Simulation summary

| Compound | Symmetry | Case | observed | Method | Remark | Result |
|---|---|---|---|---|---|---|
| YNi4Ga | No. 65 | - | - | r²SCAN | - | Y-site Vzz 8.05 ×10²¹ V/m²; asymmetry parameter η of the Y EFG tensor 0.37; Ga-site Vzz 7.19 ×10²¹ V/m²; asymmetry parameter η of the Ga EFG tensor 0.77; Ga NQCC (absolute value) 29.7 MHz; position of the highest-frequency peak in the gallium NQR spectrum 16.3 MHz |
| MoRuP2 | P63/mmc | - | - | r²SCAN | - | ε″ (interband, 0.5 eV) 75; ε″ (interband, 0.75 eV) 44; ε″ (interband, 1 eV) 31; ε″ (interband, 1.25 eV) 17; ε″ (interband, 1.5 eV) 17; ε″ (interband, 2 eV) 18 |
| P42/mnm MnF2 (100) with a P4/mmm FePt (001) overlayer | - | - | - | r2SCAN+rVV10 | this method failed a lab check: work of separation | work of separation (WoS) 1.19 J/m² |
| Mg3N2 | No. 164 | under biaxial strain of -3% in the (11-20) plane | unstrained Mg3N2 (Ia-3): band gap 2.8 eV | r2SCANh | - | calculated energy band gap 3.18 eV |
| TlNbOBr4 | No. 5 | +3.6% shear deformation between [010] and [100] | - | r2SCAN+rVV10 | - | average nearest-neighbor distance 2.438 Å; shortest Nb nearest-neighbour distance 1.767 Å; largest Nb–ligand distance in the first coordination shell 1.767 Å |
| CH3CsN2O | No. 19 | - | - | r2SCAN+rVV10 shifted to the HSE06 gap | - | long-wavelength refractive index 1.66; electronic dielectric constant 2.74; refractive index n (λ = 589 nm) 1.68; Δn(λ → ∞) 0.038; birefringence Δn at 589 nm 0.043; Abbe value 48 |
| BaNd2NiO5 | Immm | - | - | r2SCAN+U | - | rms vibrational amplitude of barium along a single axis at T = 298 K 0.119 Å; rms vibrational amplitude of neodymium along a single axis at T = 298 K 0.063 Å; rms vibrational amplitude of nickel along a single axis at T = 298 K 0.079 Å; rms vibrational amplitude of oxygen along a single axis at T = 298 K 0.095 Å |
| Nb3V2B6 | No. 65 | - | - | r²SCAN | - | colour parameter L* 77; CIE 1976 a* coordinate 1; b* coordinate in CIELAB colour space 3; chroma C* 3 |
| λ-LaBO3 | - | - | refractive index 1.877 (powder, at 589 nm, middle principal value, grain immersion in white light) | r²SCAN | - | electronic dielectric constant 3.59; ionic dielectric constant ε_ion 10.5; index of refraction 1.89; birefringence 0.099; sub-gap reflectivity R 0.095; electronic polarisability 6.85 Å³ per formula unit |
| Ca2LaAg4 | Immm | - | - | r²SCAN | - | ħω_p 3.97 eV; Fermi velocity vF (rms) 5.21 ×10⁵ m/s; ρ·λ 17.6 ×10⁻¹⁶ Ω m²; ωp,min 3.39 eV; max. plasma freq. 4.27 eV; product of resistivity and electron mean free path along the most favourable axis 14.9 ×10⁻¹⁶ Ω m² |
| CsKLiI3 | No. 63 | - | - | r2SCAN shifted to the HSE06 gap+SOC | - | direct-transition absorption onset at α = 1 × 10⁴ cm⁻¹ 4.76 eV; calculated absorption threshold measured from the band-gap energy 0.06 eV; direct-transition absorption onset at α = 10 × 10⁴ cm⁻¹ 5.70 eV; absorption coefficient at 589 nm from direct transitions 0.00 per μm; maximum theoretical PV efficiency for a 0.5-micrometer-thick absorber (direct absorption only) 0.0 % |
| R-3c Ga2O3(0001) on R-3 MgTiO3(0001) | - | - | - | r2SCAN+rVV10 | - | work of separation (WoS) 2.62 J/m²; shortest distance across the interface 2.09 Å; interfacial dipole shift 2.01 eV |
| Ti3NbGa2N2 | No. 156 | - | - | r²SCAN | - | density of states at the Fermi level 0.48 per eV per atom |
| MnFe4Pt3 | No. 6 | - | - | r²SCAN | - | E_f -0.21 eV per atom |
| Ca2Pd3CuGe4 | No. 115 | - | - | r²SCAN | - | product of resistivity and electron mean free path along the least favourable axis 28.5 ×10⁻¹⁶ Ω m² |
| NbMoSe4 | C2/m | sheet, 1 layer | - | r2SCAN+D3(BJ) | - | work function φ 5.64 eV |
| ordered KNa0.5Li0.5Te | No. 72 | - | - | r2SCAN+SOC | - | spin splitting of the valence band 0.00 meV; linear spin-splitting coefficient for holes 0.00 eV Å; conduction-band spin splitting 0.00 meV; spin-splitting strength α in the conduction band 0.00 eV Å |
| 2H-MoS2 | P63/mmc | N on S's site next to O on S's site | - | HSE06 | - | association energy (N_S[-] + O_S[0] → (N_S–O_S)[-], > 0 is attractive) 0.13 eV |
| NbOBr3 | P-421m | at 600 K | - | r2SCAN+rVV10 | - | lattice thermal conductivity κL 1.3 W/m-K; κL (isotopically pure) 1.3 W/m-K; lattice thermal conductivity of a polycrystal with 100 nm grains 1.2 W/m-K; thermal diffusivity due to phonons 0.82 mm²/s; volumetric specific heat at constant volume 1.54 MJ/(m³ K); heat-capacity-weighted anharmonic linewidth (% of frequency) 6.3 |
| Zn2Si2P3As | C2 | - | - | r²SCAN | - | direction-averaged optical dielectric constant 9.842; long-wavelength index of refraction (isotropic average) 3.137 |
| NbW6Mo | No. 123 | Ta_Nb defect, 1 out of 4 | - | vdW-DF2 | doubtful: it includes the strain energy of another functional's geometry | ΔE_sub -0.06 eV |
| Ga3SbAs2 | No. 44 | - | - | r2SCAN+rVV10 | - | magnetization M 0.00 μB/atom |
| La2Au3SnGe4 | No. 115 | - | - | r²SCAN | - | DOS at the Fermi level (SOC included) 0.36 per eV per atom |
| Cd4TeSe2S | No. 121 | - | - | r2SCAN+rVV10 and r2SCAN | - | position of the strongest infrared absorption band 173 cm^-1; absolute infrared intensity of the most intense band 417 km/mol; total integrated IR intensity 1570 km/mol; maximum polar LO phonon wavenumber 285 cm^-1 |
| alpha-Sr3(PO4)2 | - | - | - | revTPSS | - | calculated energy band gap 5.75 eV |
| Ba2CuIn4Ga3 | No. 115 | - | - | r²SCAN | - | Ba 5d PDOS at EF (states/eV/Ba atom) 0.34; Cu 3d PDOS at EF (states/eV/Cu atom) 0.10; In 5s PDOS at EF (states/eV/In atom) 0.050; In 5p PDOS at EF (states/eV/In atom) 0.29; Ga 4s PDOS at EF (states/eV/Ga atom) 0.027; Ga 4p PDOS at EF (states/eV/Ga atom) 0.24 |
| α-Al2O3 | No. 167 | La_Al–Y_Al center | - | r²SCAN | - | lowest energy found relative to the nearest-neighbour configuration for defects 3.85 Å apart in charge state 0 0.73 eV |
| CaCN2 | No. 166 | V_N defect | - | r2SCAN with HSE06 band edges | - | ZPL position for hole capture by a center of charge 0 3.68 eV; lattice relaxation energy for hole capture by the 0 charge state 1.09 eV; ⟨ħω⟩ (h⁺ capture, initial q = 0) 119 meV; classical activation energy for non-radiative capture of a hole by the defect with charge 0 1.53 eV; peak photon energy emitted if hole capture by the 0 charge state is radiative 2.59 eV; FWHM at room temperature of the luminescence from hole capture by a centre of charge 0 0.86 eV |
| CoNi3Pt4 | No. 139 | - | - | MS0 | - | electronic density of states near the Fermi level (within about 0.2 eV) 0.624 states/eV per atom; spin polarization ratio near the Fermi energy -46.18 %; highest spin magnetic moment among all atomic sites 2.234 μB |
| Ag4Bi2O5 | No. 52 | (100) surface plane | - | r²SCAN | - | surface energy σ 0.46 J/m² |
| Ca2Pd2Zn | No. 71 | - | - | MACE-MPA-0 (machine-learned potential) | - | E_f -0.70 eV per atom |
| Ni5Sb2 | No. 12 | - | - | r²SCAN | - | calculated SOC-corrected band gap 0.00 eV |